Simulation summary

formula; space group; system; lab value; theory; remark; formation energy per atom [eV/atom]
VZrCN; R3m; -; -; PBEsol; -; -1.1
La5CSe4; I4; -; -; r2SCAN+rVV10; -; -1.9
GdPt; Pnma; -; formation enthalpy = -218.6 kJ/mol (powder, direct synthesis calorimetry); r²SCAN; -; -1.3
ZrTa2Fe3; P4/mmm; -; -; r²SCAN; -; -0.1
NbSn; C2/m; no spin; -; r²SCAN; -; -0.1
rock-salt YSb; -; -; formation enthalpy = -53 kcal/mol, or -1.15 eV/atom (NaCl type); vdW-DF3-opt2; -; -1.2
ordered Hf0.4Zr0.6N; I4/mmm; -; -; HSE06; doubtful: it includes the strain energy of another functional's geometry; -1.8
MnPd3Ni12; P4/mmm; -; -; HSE06; doubtful: it includes the strain energy of another functional's geometry; -0.1
RbLi2BiBr6; R-3; -; -; r2SCAN+D4; doubtful: it includes the strain energy of another functional's geometry; -1.6
ScZrCu4Ga2; P-6m2; -; -; r²SCAN; -; -0.4
Ti5Si2Sb2; Cmce; -; -; r²SCAN; -; -0.7
CrTiN2; R-3m; -; -; PBEsol; -; -1.2
beta-NiS; -; -; formation enthalpy = -0.425 eV/atom (millerite, 298.15 K); r²SCAN; -; -0.5
ZnPu2F8; C2/m; -; -; r²SCAN; -; -3.7
Ba2Sr3O5; R-3m; -; -; r²SCAN; -; -2.9
La3Pd2; I4/mmm; -; -; SevenNet-l3i5 (machine-learned potential); doubtful: it relaxed to a cell whose proportions differ from the given one's by over 8%; -0.6
Ta3TiW4; Cmmm; -; -; PET-MAD-S 1.6 (machine-learned potential); -; -0.1
14H-SiC; -; -; SiC (3C, F-43m): formation enthalpy = -62.7 kJ/mol (298 K); r²SCAN; -; -0.4
rock-salt RbH; -; -; formation enthalpy = -12 kcal/mol (rock-salt, 298 K); AM05; -; -0.1
Sr3ScMoO6; R-3c; -; -; r²SCAN; -; -3.0
Ag2CuIn; P4/mmm; -; -; r²SCAN; -; 0.0
CuGaMoO5; P21/c; -; -; r²SCAN; -; -1.7
Lu2Sc2N2O3; Cm; -; -; OFR2; doubtful: it includes the strain energy of another functional's geometry; -2.7
Na3Au2Sn4; C2/m; -; -; r²SCAN; -; -0.3
Bi3Te2Se2; R-3m; -; -; r2SCAN+rVV10; -; -0.3
Mn5Ge3B; P63/mcm; -; -; r²SCAN; -; -0.2
Ca2Ga3Sn; Cm; -; -; r²SCAN; -; -0.5
B8O; Cm; -; -; r²SCAN; -; -0.6
CaLaON; P4/mmm; -; -; r²SCAN; -; -2.3
La2In3GaAl4; Amm2; -; -; LDA; -; -0.3
SrCaSF2; P4/mmm; 2 + 2 superlattice; -; PBEsol; -; -3.2
Ho2Au2In; P4/mbm; -; -; r²SCAN; -; -0.9